Mn6ScSi6 (space group P6/mmm, no. 191) by r²SCAN => average volume per atom 13.0 Å3/atom
AlBN2 (space group P-4m2, no. 115), +1% (001) biaxial strain by PET-OMAD-S (machine-learned potential) => average volume per atom 8.1 Å3/atom
CaCu4LaMg4 (space group P-1, no. 2) by GGA-PBEsol => average volume per atom 21.0 Å3/atom
CuLi4O3 (space group Cc, no. 9) by r²SCAN => average volume per atom 9.7 Å3/atom
GeNa2S4Sr (space group R3c, no. 161) by r²SCAN => average volume per atom 23.4 Å3/atom; vs experiment: volume 23.15 Å³/atom (296 K, diffraction)
C2Cl4N3P (space group Cmcm) by LDA => average volume per atom 17.7 Å3/atom
Al4As4MgSe (space group R3m, no. 160) by GGA-PBEsol => average volume per atom 23.4 Å3/atom
Zn3Sb2Se6 (space group I-43m) by r²SCAN => average volume per atom 29.1 Å3/atom
MoV2 (space group I41/amd, no. 141) by PET-OMat-S (machine-learned potential) => average volume per atom 14.3 Å3/atom
Co2MnGe0.75Ga0.25 (space group Fm-3m, no. 225), random-alloy phase by r²SCAN => average volume per atom 11.5 Å3/atom
Gd2O6Se (space group I-42m, no. 121) by r²SCAN => average volume per atom 14.0 Å3/atom
MgSc4 (space group I4/mmm, no. 139) by r²SCAN => average volume per atom 24.7 Å3/atom
Al3GaN3P (space group Amm2, no. 38), at p = 5 GPa by PET-OMat-S (machine-learned potential) => average volume per atom 12.6 Å3/atom
GeNi2Pt5 (space group Pbam, no. 55) by r²SCAN => average volume per atom 14.2 Å3/atom
F6NaNp (space group Fm-3m, no. 225) by r²SCAN => average volume per atom 20.5 Å3/atom
NpS (neptunium monosulfide) (space group Fm-3m, no. 225), +0.8% (001) biaxial strain by SevenNet-0 (machine-learned potential) => average volume per atom 21.4 Å3/atom